Calculated properties

r²SCAN+rVV10 gives non-crystalline Ge-Se-Sn (38 at.% Se and 13 at.% Sn, balance Ge) (remark: a learned potential made the glass) a volumetric mass density of 5.192 g/cc, an elastic modulus (E) of 42.086 GPa, a mean number of nearest neighbours of 3.280, a mean bond length ⟨d⟩ of 2.563 Å and an E_form of -0.100 eV atom⁻¹. r²SCAN+U gives double perovskite NaLaFeWO6 a B0 of 131 GPa. r2SCAN meta-GGA gives ordered Sr1.5Ca1.5Zn (space group No. 51) (2 + 2 superlattice) an average distance d_avg from Ca to the 12 nearest atoms of 3.814 Å. r2SCAN meta-GGA predicts that 99Ru Mössbauer spectroscopy of CaRu2B2 (space group No. 139) has a Ru isomer shift δ (vs. Ru metal) of -0.09 mm/s, an e²qQ for Ru of 1.31 mm/s, a principal component of the electric field gradient at the ruthenium site of 16.9 ×10²¹ V/m² and a Ru quadrupolar asymmetry parameter ηQ of 0.00. r²SCAN+rVV10 and r²SCAN gives Cs2AgSbCl6 double perovskite an electron Fröhlich coupling constant of 2.08, a stabilisation energy of the electron polaron of 53 meV, an e⁻ polaron eff. mass of 0.54 m_0, an αh of 2.34, a stabilisation energy of the hole polaron of 60 meV and a m_pol (holes) of 0.70 m_0. r²SCAN+rVV10 gives Ba6Pd2HBr3 (space group C2/m) a principal component of the electric field gradient at the hydrogen site of -0.03 ×10²¹ V/m². r²SCAN+rVV10 shifted to the HSE06 gap predicts that Na2PbPaCl8 (space group No. 10) has a refractive index at 589 nm in a direction 37° from the a axis of 1.70, an index of refraction for b-polarized light (589 nm) of 1.76 and a refractive index at 589 nm at 39° to the c axis of 1.78. When unstrained C10H10O2S2 (C2/c) is measured, the volume is 10.54 Å³/atom (153 K, diffraction). PET-OMAD-S+D3(BJ) (machine-learned potential) predicts that C10H10O2S2 (space group No. 15) (+1.5% biaxial strain in the (010) plane) has an average volume per atom of 9.9 Å³ per atom. r²SCAN+rVV10 predicts that the Ho2O2Se (0001)/AlAs (110) interface has an ideal work of separation (W_sep) of 0.85 J/m^2, a minimum interfacial distance of 1.78 Å and an interface dipole Δ of -1.56 eV. r2SCAN meta-GGA predicts that an O-on-N substitution paired with a Si-on-B substitution in c-BN has a (+2/0) level relative to the valence band maximum of 3.40 eV. DD-RSH-CAM predicts that a vacancy on the O sublattice in KNa2P3O9 (space group No. 2) (site 2i at 0.26 0.58 0.87) (remark: further charges may be stable; From another starting structure this defect rearranged the whole cell, so a lower form exists, its energies are upper limits, and its levels may be wrong) has a (+2/0) level relative to the valence band maximum of 4.16 eV and a (+2/0) level's depth below the conduction band minimum of 6.20 eV. r2SCAN meta-GGA gives TiAl2Ge (space group No. 131) a ρ_calc of 4.73 g/cc, a formation energy ΔEcp relative to the most competing phases of 65 meV per atom, a cohesive energy of the solid of 4.28 eV atom⁻¹ and a N(EF) of 0.38 per eV per atom. r2SCAN meta-GGA predicts that Cu2MnGaS4 (space group No. 121) has a free-carrier plasma energy without interband screening of 2.40 eV, an unscreened plasma energy (minimum over polarisation directions) of 2.22 eV, a lowest plasmon energy ħω_pl of 1.31 eV, a width of the transparency window above the plasmon of 1.24 eV, an opaque-surface solar absorptance α_sol of 73 % and a visible transmittance T_vis at a film thickness of 10 nm of 87 %. r²SCAN with HSE06 band edges gives a Li-on-Sr substitution in ordered Sr0.5Ca0.5F2 (space group No. 166) (remark: further charges may be stable) a 0–0 transition energy for electron capture starting from charge state 0 of 6.03 eV, a reorganisation energy λ for electron capture by a centre of charge 0 of 3.27 eV, a mean phonon energy ħω for electron capture at q = 0 of 39 meV, a HR factor S, lower limit (e⁻ capture, charge state 0) of 84.1, a classical ΔEb for nonradiative electron capture at charge 0 of 0.58 eV and a free-to-bound emission peak (radiative electron capture, initial q = 0) of 2.76 eV. r2SCAN meta-GGA predicts that poitevinite (CuSO4·H2O) has a modulus of elasticity in shear of 25.8 GPa, an elastic modulus (E) of 65.3 GPa, a Poisson's ratio of 0.27, a ρ_calc of 3.33 g/cc, a bulk modulus under hydrostatic loading of 42.2 GPa and a universal elastic anisotropy (AU) of 1.3. r2SCAN meta-GGA gives Th2Hg3Sn3 (space group No. 47) a bandwidth of hyperbolic dispersion of 0.00 eV and an interband ε2 averaged over 800–2500 nm of 52. r2SCAN meta-GGA predicts that Y2Co3Ga5 (space group Ibam) has a calculated electronic band gap of 0.00 eV. HSE06 hybrid DFT predicts that Rb2LaInO4 (space group No. 10) (remark: doubtful: it includes the strain energy of another functional's geometry) has an E_f of -2.06 eV atom⁻¹. DFT-LDA gives FePtPdNi (space group No. 119) a magnetic moment per atom of 1.06 μ_B/atom. r2SCAN meta-GGA predicts that Ti5CSb3 (space group P63/mcm) has a modulus of elasticity in shear of 63.8 GPa, an elastic modulus (E) of 162 GPa, a Poisson's ratio of 0.27, a ρ_calc of 6.76 g/cc, a bulk modulus under hydrostatic loading of 116 GPa and a universal elastic anisotropy (AU) of 0.04. r²SCAN+rVV10 predicts that Sr2RhN (space group No. 123) has a colour parameter L* of 76, a CIELAB a* (+ red, − green) of -4, a b* coordinate in CIELAB colour space of 3 and a C* of 5. r2SCAN meta-GGA predicts that SrScPt2Ga (space group No. 119) has a free-carrier plasma energy without interband screening of 4.01 eV, an unscreened plasma energy (minimum over polarisation directions) of 3.84 eV, a lowest plasmon energy ħω_pl of 13.10 eV, an opaque-surface solar absorptance α_sol of 48 %, a visible transmittance T_vis at a film thickness of 10 nm of 35 % and a bandwidth of hyperbolic dispersion of 0.00 eV. r²SCAN+U gives Ca3Co2O7 (space group Cmc21) a principal component of the electric field gradient at the cobalt site of -12.5 ×10²¹ V/m², a Co quadrupolar asymmetry parameter ηQ of 0.46, an unsigned quadrupole coupling constant (QCC) of Co of 126 MHz and a highest NQR transition frequency for Co of 26.5 MHz. r2SCAN meta-GGA gives LaMgRuIn3 (space group No. 51) a reflectance at 450 nm of 53 %, a reflectance at 550 nm of 54 %, a reflectance at 633 nm of 56 % and a reflectance at 650 nm of 56 %.